Computed values

compound; space group; functional; result; lab value
two-layer pseudowollastonite (calcium metasilicate); -; r2SCAN meta-GGA; "high-frequency dielectric constant ε_∞ 2.72; min. optical phonon freq. 77 cm-1; max. Gamma-point phonon frequency (incl. LO/TO splitting) 1171 cm-1; Pekar factor 1/ε_∞ − 1/ε_0 0.259"; -
strontium hexaborate; No. 8; r2SCAN meta-GGA; high-frequency dielectric constant ε_∞ 2.08; -
Ta₃O₇F; No. 59; r2SCAN meta-GGA; high-frequency dielectric constant ε_∞ 5.02; -
SrBi₂Te₄; No. 166; r2SCAN meta-GGA; high-frequency dielectric constant ε_∞ 13.68; -
Pb₂BrCl₃; No. 160; r2SCAN meta-GGA; high-frequency dielectric constant ε_∞ 4.49; -
KAsBr₆; No. 148; r2SCAN meta-GGA; high-frequency dielectric constant ε_∞ 9.41; -
indium(I) iodide; No. 63; r2SCAN meta-GGA; "high-frequency dielectric constant ε_∞ 8.20; frequency of the softest optical mode at the Brillouin-zone center 18 cm-1; max. Gamma-point phonon frequency (incl. LO/TO splitting) 108 cm-1; mean polar phonon frequency 37 cm-1"; electronic permittivity 7.7
Cs₂I₃Br; No. 12; r2SCAN meta-GGA; high-frequency dielectric constant ε_∞ 3.69; -
Cs₂BiBr₅; No. 62; r2SCAN meta-GGA; high-frequency dielectric constant ε_∞ 3.80; -
BiCuO₂; No. 11; DFT (PBEsol); "high-frequency dielectric constant ε_∞ 7.46; frequency of the softest optical mode at the Brillouin-zone center 63 cm-1; max. Gamma-point phonon frequency (incl. LO/TO splitting) 668 cm-1; mean polar phonon frequency 105 cm-1"; -
MgAl₂O(BO₃)₂; No. 167; HSE06 hybrid DFT; "high-frequency dielectric constant ε_∞ 2.37; frequency of the softest optical mode at the Brillouin-zone center 50 cm-1; max. Gamma-point phonon frequency (incl. LO/TO splitting) 1437 cm-1"; -
TeO2; P21/c; r2SCAN meta-GGA; high-frequency dielectric constant ε_∞ 3.70; TeO2 (alpha, tetragonal paratellurite, P41212): electronic permittivity 5.38 (single crystal, along c, 300 K, FT-IR reflectance)
KAuMoO₄; No. 15; r2SCAN meta-GGA; high-frequency dielectric constant ε_∞ 3.47; -
LiAuO₂; No. 12; r2SCAN meta-GGA; high-frequency dielectric constant ε_∞ 5.49; -
Th₂Si(P₂O₇)₃; No. 11; r2SCAN meta-GGA; "high-frequency dielectric constant ε_∞ 2.61; frequency of the softest optical mode at the Brillouin-zone center 39 cm-1; max. Gamma-point phonon frequency (incl. LO/TO splitting) 1283 cm-1"; -
NaAg₃Sc₄S₈; No. 164; r2SCAN meta-GGA; high-frequency dielectric constant ε_∞ 8.09; -
2H-silicon carbide; No. 186; r2SCAN meta-GGA; "high-frequency dielectric constant ε_∞ 6.59; frequency of the softest optical mode at the Brillouin-zone center 271 cm-1; max. Gamma-point phonon frequency (incl. LO/TO splitting) 979 cm-1; mean polar phonon frequency 791 cm-1"; electronic permittivity 6.51 (in the basal plane, long-wavelength limit of Cauchy fit to measured indices)
KZnSb; No. 194; r2SCAN meta-GGA; high-frequency dielectric constant ε_∞ 9.38; -
lead titanate; No. 167; r2SCAN meta-GGA; high-frequency dielectric constant ε_∞ 7.59; PbTiO3 (P4mm): electronic permittivity 7 (300 K)
Na₂BaMg(CO₃)₂F₂; No. 164; HSE06 hybrid DFT; "high-frequency dielectric constant ε_∞ 2.37; frequency of the softest optical mode at the Brillouin-zone center -87 cm-1; max. Gamma-point phonon frequency (incl. LO/TO splitting) 1626 cm-1"; -
beta-bismuth tantalate; -; HSE06 hybrid DFT; "high-frequency dielectric constant ε_∞ 5.11; frequency of the softest optical mode at the Brillouin-zone center 47 cm-1; max. Gamma-point phonon frequency (incl. LO/TO splitting) 929 cm-1"; -
hafnium nitride iodide; No. 166; r2SCAN meta-GGA; high-frequency dielectric constant ε_∞ 6.22; -
Sr₃BiN; No. 221; r2SCAN meta-GGA; high-frequency dielectric constant ε_∞ 9.26; -
RbSb₂F₇; No. 11; r2SCAN meta-GGA; "high-frequency dielectric constant ε_∞ 2.36; frequency of the softest optical mode at the Brillouin-zone center 4 cm-1; max. Gamma-point phonon frequency (incl. LO/TO splitting) 583 cm-1; ω_min of the polar optical modes 4 cm-1"; -